Simulation summary

Compound; Space group; Method; Remark; Volume [Å³/atom]; expt.
Ni-Pt compound NiPt; R-3m; r2SCAN; -; 13.4; -
Al2B3N4Sb; Imm2; PBEsol; -; 10.5; -
Pd-In compound Pd5In; C2/m; PBEsol; -; 15.2; -
Mg-Pt-Cu-Tl compound MgPtCuTl; F-43m; r2SCAN; -; 16.9; -
CsH2PO4 (cesium dihydrogen phosphate); P2_1/c; r2SCAN; -; 14.7; CsH2PO4 (P21/m): volume = 14.67 Å³/atom (diffraction)
Sr2PtZn3Ge4 (strontium platinum zinc germanide); P-4m2; r2SCAN; -; 20.1; -
BaMnSbSe4; C2/m; r2SCAN; -; 32.0; -
Nd2Zr3N3 (neodymium zirconium nitride); P2_1/c; r2SCAN; -; 17.4; -
Ti-Fe-Al compound TiFe3Al2; P4/mmm; HSE06; doubtful; 12.3; -
LuScAsTe; R3m; HSE06; -; 24.0; -
Y5AuSe4; I4/m; r2SCAN; -; 24.5; -
ZrNi2P2 (zirconium nickel phosphide); I4/mmm; r2SCAN; -; 12.9; -
Be2ZnH6 (beryllium zinc hydride); Ibam; r2SCAN; -; 8.9; -
Pd-Ag-Au compound Pd4AgAu3; R-3m; SevenNet-l3i5 (machine-learned potential); -; 16.7; -
BeGa2SiAs4; I-4; r2SCAN; -; 20.7; -
CsIO3 (cesium iodate); R3m; optPBE-vdW; -; 21.1; volume = 20.37 Å³/atom (296 K, diffraction)